{"compound": "VLaS3", "space_group": "Pnma", "method": "r2SCAN", "net magnetization [Bohr magnetons per atom]": 0.40}
{"compound": "Zn4Au6Ag", "space_group": "I-42m", "method": "r2SCAN", "number of electrons in occupied 4d states per Ag atom": 9.8, "E_F-referenced center of mass of the occupied Ag 4d partial DOS [eV]": -5.24, "number of electrons in occupied 5d states per Au atom": 9.8, "E_F-referenced center of mass of the occupied Au 5d partial DOS [eV]": -4.71, "number of electrons in occupied 3d states per Zn atom": 10, "E_F-referenced center of mass of the occupied Zn 3d partial DOS [eV]": -7.67}
{"compound": "Sc4C3(110) surface", "space_group": "I-43d", "system": "outermost layer a half-occupied layer of C, subsurface C and Sc", "method": "r2SCAN", "C surface-atom displacement along the outward normal, referenced to the slab center [Å]": -0.44}
{"compound": "MgZn2As2", "space_group": "P-3m1", "system": "temperature: 600, bands: hse06, carriers: electrons, doping: 19", "method": "perturbation theory (r²SCAN)", "ε_∞ used in AMSET": 12.5}
{"compound": "AlInMg", "space_group": "C2/m", "method": "r2SCAN", "real part ε_1 of the complex permittivity for 633 nm light": -39, "imaginary permittivity ε″ at 633 nm": 19}
{"compound": "Sn2CuTa", "space_group": "P4/nmm", "method": "r2SCAN", "D(E_F) with spin-orbit interaction [per eV per atom]": 0.26}
{"compound": "Pt5Y4Ca", "space_group": "P4/mmm", "method": "r²SCAN+SOC", "near-Fermi-level density of states (DOS, window half-width ≈ 0.2 eV) [states/eV per atom]": 0.469}
{"compound": "HfTa2Pt2S10", "space_group": "C2/m", "system": "+4.5% biaxial strain in the (001) plane, other dimensions held", "method": "BEEF-vdW", "near-Fermi-level density of states (DOS, window half-width ≈ 0.4 eV) [states/eV per atom]": 0.355}
{"compound": "C12H4P2Se2", "space_group": "P-1", "method": "rVV10", "formation energy from the elements [eV/atom]": 0.33}
{"compound": "RuGa2", "space_group": "Fddd", "method": "MS2", "formation energy from the elements [eV/atom]": -0.47, "experimental value": "formation enthalpy = -123 kJ/mol (by direct synthesis calorimetry)"}
{"compound": "Zn6Y5Sr", "space_group": "Cmmm", "method": "r2SCAN", "R(450 nm) [%]": 49, "R(550 nm) [%]": 49, "R(633 nm) [%]": 51, "R(650 nm) [%]": 51}
{"compound": "NbMnMg2N4", "space_group": "P2/m", "method": "r2SCAN", "magnetic moment at the Mn site [Bohr magnetons]": 3.17, "magnetic moment at the Nb site [Bohr magnetons]": 0.05}
{"compound": "AgBaP", "space_group": "P-6m2", "method": "r²SCAN+rVV10", "formation energy from the elements [eV/atom]": -0.87}
{"compound": "amorphous Te0.4Ge0.38Sb0.22", "method": "r²SCAN with HSE06's shift", "remark": "a learned potential made the glass; this method failed a lab check: Tauc gap, between like materials", "theoretical Tauc-plot optical bandgap [eV]": 0.323}
{"compound": "SnVS2Se2", "space_group": "P2/m", "system": "freestanding sheet, 1L", "method": "MS0", "near-Fermi-level density of states (DOS, window half-width ≈ 0.2 eV) [states/eV per atom]": 0.295, "electron spin polarization in an energy window around E_F [%]": 58.55, "maximum spin magnetic moment on a single atom [Bohr magnetons]": 1.215}
{"compound": "InAu6Mg", "space_group": "Amm2", "method": "r2SCAN", "R(450 nm) [%]": 58, "R(550 nm) [%]": 66, "R(633 nm) [%]": 83, "R(650 nm) [%]": 85}
{"compound": "BaVF6", "space_group": "P-1", "method": "r²SCAN+U shifted to the HSE06 gap", "refractive index in the long-wavelength limit": 1.61, "high-frequency dielectric constant": 2.59, "refractive index at a wavelength of 589 nm": 1.63, "birefringence in the long-wavelength limit": 0.049, "birefringence Δn at 589 nm": 0.052, "Abbe number (ν_d)": 46}
{"compound": "Sr2NiCu", "space_group": "P63/mmc", "method": "r²SCAN+rVV10", "modulus of rigidity (G) [GPa]": 11.6, "Young's modulus (Y) [GPa]": 30.5, "lateral contraction ratio ν": 0.32, "density ρ [g/cc]": 4.21, "modulus of hydrostatic compression [GPa]": 26.1, "universal elastic anisotropy index": 2.5}
{"compound": "C6H4Ag2N2O5", "space_group": "P21/c", "system": "point defect S_O, 4e site (0.27, 0.04, 0.38), in equilibrium with the decomposition products of the host", "method": "r²SCAN+rVV10 with HSE06 band edges", "formation energy for E_F in the middle of the band gap [eV]": 0.70}
{"compound": "AgK2F5", "space_group": "C2/c", "method": "r2SCAN", "b-axis hole effective mass [m_0]": 20, "hole effective mass at 7° from the c axis [m_0]": 38}
{"compound": "Sn6Ir4Hf", "space_group": "I-42m", "method": "r2SCAN", "theoretical energy band gap [eV]": 0.00}
{"compound": "1L-phosphorene/Zn(10-10)", "method": "r²SCAN+rVV10 with HSE06 band edges", "remark": "this method failed a lab check: a barrier's change between two contacts, against spectra", "E_c − E_F at the interface [eV]": 0.389, "E_F − E_v at the interface [eV]": 1.128}
{"compound": "Ga2Tl2S3Te", "space_group": "P3m1", "method": "MACE-MPA-0+D3(BJ) (machine-learned potential)", "minimum optical phonon frequency ω_min at the Γ point (imaginary modes negative) [1/cm]": 18.13}
{"compound": "Al2TeSe2", "space_group": "I41md", "system": "evaluated at temperature T = 300 K", "method": "r²SCAN+rVV10", "κ_L [W/(m K)]": 3.7, "isotope-pure lattice thermal conductivity (LTC) [W/(m K)]": 3.8, "lattice thermal conductivity including grain-boundary scattering (100 nm grains) [W/(m K)]": 1.8, "lattice thermal diffusivity [mm²/s]": 2.8, "constant-volume heat capacity [MJ/(m³ K)]": 1.33, "mode-heat-capacity-weighted average anharmonic linewidth as a percentage of frequency": 1.1}
{"compound": "Zr6IrAu", "space_group": "I4/mmm", "method": "r2SCAN", "number of electrons in occupied 4d states per Zr atom": 3.1, "E_F-referenced center of mass of the occupied Zr 4d partial DOS [eV]": -1.63, "number of electrons in occupied 5d states per Ir atom": 8.0, "E_F-referenced center of mass of the occupied Ir 5d partial DOS [eV]": -3.07, "number of electrons in occupied 5d states per Au atom": 9.5, "E_F-referenced center of mass of the occupied Au 5d partial DOS [eV]": -5.70}
{"compound": "Li5Mn3Fe2O10", "space_group": "P-1", "method": "r²SCAN+U", "mean Bader atomic volume of lithium [Å^3]": 3.0, "mean Bader atomic volume of manganese [Å^3]": 7.7, "mean Bader atomic volume of iron [Å^3]": 7.6, "mean Bader atomic volume of oxygen [Å^3]": 12.9}
{"compound": "chalcopyrite CdGeP2", "system": "point defect P_Ge, growth conditions most conducive to defect formation", "method": "r²SCAN with HSE06 band edges", "formation energy for E_F in the middle of the band gap [eV]": 0.84}
{"compound": "Al4RhRu2", "space_group": "R-3m", "method": "PET-OMat-S (machine-learned potential)", "bulk modulus K [GPa]": 159}
{"compound": "PrLiO2", "space_group": "P21/c", "system": "evaluated at temperature T = 300 K", "method": "r2SCAN", "κ_L,a [W/(m K)]": 3.3, "lattice thermal conductivity along [010] [W/(m K)]": 2.5, "κ_ph ∥ c [W/(m K)]": 2.7}
{"compound": "AlCoTeO6", "space_group": "C2/c", "method": "r²SCAN+U", "mean local plus induced spin moment per Co atom [Bohr magnetons]": 4}
{"compound": "rutile SnO2", "system": "(F_O + Vac_Sn) complex", "method": "PBE0", "remark": "F_O–v_Sn can rearrange into a lower defect", "E(3-/2-) - E_VBM [eV]": 2.57}
{"compound": "Al2BaGe2", "space_group": "Pnma", "system": "p-type conduction", "method": "r²SCAN with spin–orbit coupling", "remark": "The undoped crystal's own electrons and holes change the coefficient by 10 μV/K or more up to 10²⁰ per cm³ at 300 K, up to 10²⁰ at 600 K and up to 10²⁰ at 900 K, and the second set's often at heavier doping and lower temperature too. Those values, of which some even have their sign reversed, hang on the overlap, and on giving electrons and holes the same relaxation time. r2SCAN can close a real gap. HSE06 gives these bands no gap", "thermopower at 300 K for a doping level of 1e+18 cm⁻³ [μV K⁻¹]": -7, "thermopower at 300 K for a doping level of 1e+19 cm⁻³ [μV K⁻¹]": -5, "thermopower at 300 K for a doping level of 1e+20 cm⁻³ [μV K⁻¹]": 12, "thermopower at 300 K for a doping level of 1e+21 cm⁻³ [μV K⁻¹]": 27}